Simulation summary

At the PBEsol level, MgLuNO (space group P4/mmm) shows an incompressibility of 167 GPa. At the r2SCAN level, Sc4NiPt2Ag (space group R-3m) shows an incompressibility of 126 GPa. At the r2SCAN level, ScPt$_2$Ga (space group P6$_3$/mmc) shows an incompressibility of 165 GPa. At the r²SCAN+U level, Cu$_6$SnO$_8$ (space group Fm-3m) shows an incompressibility of 149 GPa. According to r2SCAN, Sr4Ca3Zn2 (space group C2/m) has an incompressibility of 17 GPa. At the r2SCAN level, Rb2C2 (space group Pnma) shows an incompressibility of 20 GPa. According to r2SCAN, La2MgPd3Si4 (space group P-4m2) has an incompressibility of 111 GPa. At the r2SCAN level, fluorite-type CoSi2 (space group Fm-3m) shows an incompressibility of 198 GPa. When CoSi2 (Fm-3m) is measured, the bulk modulus is 158 GPa (298 K, 660 A film on Si(100), from fitted C11 and C12, Brillouin scattering). According to r2SCAN, Sc$_2$PdAl$_6$ (space group P-3m1) has an incompressibility of 97 GPa. According to r2SCAN, Ba3Rh2ZrO9 (space group P63/mmc) has an incompressibility of 142 GPa. According to r2SCAN, TiTaN (space group P3m1) has an incompressibility of 249 GPa. According to r2SCAN, Sr$_2$FeCuSn$_4$ (space group Amm2) has an incompressibility of 53 GPa. At the r²SCAN+rVV10 level, In$_4$Ge$_3$O$_{12}$ (space group P-1) shows an incompressibility of 172 GPa. At the PBEsol level, Hf$_2$Zr$_2$CN (space group Cmmm) shows an incompressibility of 187 GPa. At the r2SCAN level, half-Heusler DyAuPb shows an incompressibility of 82 GPa. According to r2SCAN, Cr3Pt5 (space group Cmmm) has an incompressibility of 214 GPa. According to r²SCAN+rVV10, Sb$_2$S$_6$O$_{21}$ (space group P-1) has an incompressibility of 26 GPa. At the PBEsol level, CaHfV$_2$O$_8$ (space group I-4m2) shows an incompressibility of 148 GPa. According to r2SCAN, Nd3ZnN (space group Pnma) has an incompressibility of 75 GPa. At the r²SCAN+rVV10 level, CsGaSe$_3$ (space group P2$_1$/c) shows an incompressibility of 15 GPa. According to r²SCAN+U, ordered Na$_{0.25}$Li$_{5.75}$MnCl$_8$ (space group C2/m) has an incompressibility of 30 GPa. At the r2SCAN level, Zr$_3$Ni$_4$Sb$_4$ (space group I-42m) shows an incompressibility of 117 GPa. At the r²SCAN+U level, BaNi$_3$(CO$_3$)$_4$ (space group R32) shows an incompressibility of 116 GPa. According to r2SCAN, MnCu (space group P4/mmm) has an incompressibility of 116 GPa. At the PBE+D3, Reuss's bound, as under hydrostatic pressure level, Na$_2$Mg(CO$_3$)$_2$ (space group R-3) shows an incompressibility of 68 GPa. As measured, Na2Mg(CO3)2 (R-3) has a bulk modulus of 68.6 GPa (single crystal, synchrotron single-crystal XRD in a diamond-anvil cell). According to r2SCAN, Sc$_6$Ni$_{15}$Si$_7$ (space group R3m) has an incompressibility of 165 GPa. According to r2SCAN, Ba$_2$YGaO$_5$ (space group P2$_1$/c) has an incompressibility of 81 GPa. According to PBEsol, MgLaAgP$_2$ (space group P3m1) has an incompressibility of 80 GPa.